Benchmark for rutile FeF2

C12
- expt.: 98.72 GPa (1.5 K)
- calculated, revPBE: 73.2 GPa
- calculated, PBEsol: 68.4 GPa
- calculated, r2SCAN: 97.2 GPa
- calculated, vdW-DF2: 85.6 GPa
- calculated, HSE06: 92.2 GPa
- calculated, PBE+U: 81.9 GPa
- calculated, PBE0: 92.8 GPa
- calculated, rev-vdW-DF2: 92.5 GPa
- calculated, LAK: 98.7 GPa
- calculated, optB86b-vdW: 94.8 GPa
- calculated, HSEsol: 101 GPa
- calculated, B3LYP: 89.8 GPa
- calculated, r2SCAN+D4: 102 GPa
- calculated, r2SCAN+rVV10: 105 GPa

Debye temperature
- expt.: 298 K (powder, bulk sample, from Mössbauer data, Mössbauer spectroscopy)
- calculated, r2SCAN+U: 413 K
- calculated, PBE: 398 K
- calculated, CHGNet 0.3.0 (machine-learned potential): 303.8 K
- calculated, PET-OMat-S (machine-learned potential): 408.5 K
- calculated, r2SCAN+U, from the elastic constants: 401 K
- calculated, r2SCAN: 415.5 K

Lattice constant c
- expt.: 3.3 Å (rutile)
- expt.: 3.308 Å (rutile, single crystal, 298 K, single-crystal X-ray diffraction)
- calculated, PBE0: 3.31 Å
- calculated, r2SCAN+U: 3.322 Å
- calculated, revPBE: 3.39 Å
- calculated, optB86b-vdW: 3.342 Å
- calculated, vdW-DF2: 3.413 Å
- calculated, BEEF-vdW: 3.393 Å
- calculated, B3LYP: 3.335 Å
- calculated, PBE: 3.351 Å
- calculated, BLYP: 3.378 Å
- calculated, r2SCAN: 3.33 Å
- calculated, revTPSS: 3.339 Å
- calculated, HSE06: 3.313 Å
- calculated, LAK: 3.376 Å
- calculated, PBEsol: 3.321 Å

Volume
- expt.: 12.17 Å³/atom (diffraction)
- expt.: 12.16 Å³/atom (diffraction)
- calculated, HSE06: 12.31 Å³/atom
- calculated, vdW-DF3-opt2: 12.06 Å³/atom
- calculated, r2SCAN+U, at 300 K with vibrations: 12.38 Å³/atom
- calculated, revTPSS: 12.19 Å³/atom
- calculated, LDA: 10.86 Å³/atom
- calculated, PBEsol: 11.95 Å³/atom
- calculated, r2SCAN: 12.01 Å³/atom
- calculated, optB88-vdW: 12.21 Å³/atom
- calculated, PET-OMat-S (machine-learned potential): 12.8 Å³/atom
- calculated, vdW-DF2: 12.95 Å³/atom
- calculated, WC: 11.95 Å³/atom
- calculated, r2SCAN+rVV10: 11.87 Å³/atom
- calculated, LDA+U: 11.58 Å³/atom
- calculated, PBE0: 12.29 Å³/atom

Cohesive energy
- expt.: 4.29 eV per atom (heats of formation)
- calculated, RPA, on the r2SCAN+U structure: 4.29 eV/atom
- calculated, r2SCAN+rVV10: 4.62 eV/atom
- calculated, r2SCAN: 4.51 eV/atom
- calculated, PBE: 4.32 eV/atom

C33
- expt.: 173.2 GPa (298 K)
- expt.: 184 GPa (1.5 K)
- calculated, optB88-vdW: 167 GPa
- calculated, HSE06: 168 GPa
- calculated, r2SCAN: 178 GPa
- calculated, RPBE: 123 GPa
- calculated, vdW-DF-cx: 168 GPa
- calculated, r2SCAN+rVV10: 191 GPa
- calculated, AM05: 156 GPa
- calculated, PBE0: 170 GPa
- calculated, BEEF-vdW: 140 GPa
- calculated, MS2: 172 GPa
- calculated, vdW-DF3-opt2: 171 GPa
- calculated, PBE: 151 GPa
- calculated, r2SCAN+U: 176 GPa
- calculated, PBEsol: 147 GPa

Lattice constant a
- expt.: 4.697 Å (rutile)
- expt.: 4.696 Å (rutile, single crystal, 298 K, single-crystal X-ray diffraction)
- calculated, rVV10: 4.693 Å
- calculated, MS2: 4.67 Å
- calculated, vdW-DF-cx: 4.658 Å
- calculated, PBEsol: 4.65 Å
- calculated, vdW-DF2: 4.772 Å
- calculated, PBE: 4.726 Å
- calculated, r2SCAN-L: 4.65 Å
- calculated, r2SCAN: 4.652 Å
- calculated, revTPSS: 4.679 Å
- calculated, r2SCAN+rVV10: 4.627 Å
- calculated, PBE0: 4.72 Å
- calculated, BLYP: 4.774 Å
- calculated, HSE06: 4.721 Å
- calculated, BEEF-vdW: 4.782 Å

Magnon bandwidth
- expt.: 9.79 meV (highest magnon energy, by inelastic neutron scattering)
- calculated, r2SCAN+U: 11 meV
- calculated, r2SCAN+U fit to orders: 11 meV

Formation energy
- expt.: -711.3 kJ/mol, or -2.457 eV/atom (formation enthalpy, 298 K)
- expt.: -703 kJ/mol, or -2.43 eV/atom (formation enthalpy, 298 K)
- expt.: -705.8 kJ/mol, or -2.438 eV/atom (formation enthalpy, rutile type, 298 K)
- calculated, BEEF-vdW: -2.116 eV/atom
- calculated, HSEsol: -2.557 eV/atom
- calculated, HSE06: -2.604 eV/atom
- calculated, PBE0: -2.614 eV/atom
- calculated, r2SCAN: -2.369 eV/atom
- calculated, PBEsol: -1.862 eV/atom
- calculated, r2SCAN-L: -2.138 eV/atom
- calculated, MS2: -2.037 eV/atom
- calculated, vdW-DF-cx: -1.899 eV/atom
- calculated, LDA: -1.951 eV/atom
- calculated, PBE: -1.904 eV/atom
- calculated, revTPSS: -1.868 eV/atom
- calculated, BEEF-vdW, with its ensemble's spread: -2.116 eV/atom
- calculated, r2SCANh: -2.595 eV/atom

Highest zone-center phonon (calculated without LO-TO splitting)
- expt.: 496 cm⁻¹ (polarized Raman scattering at room temperature)
- calculated, r2SCAN: 508.2 cm⁻¹
- calculated, SevenNet-0 (machine-learned potential): 364.6 cm⁻¹
- calculated, r2SCAN+U: 503 cm⁻¹
- calculated, PBEsol: 482 cm⁻¹
- calculated, MACE-MPA-0 (machine-learned potential): 396.6 cm⁻¹
- calculated, PBE: 459.7 cm⁻¹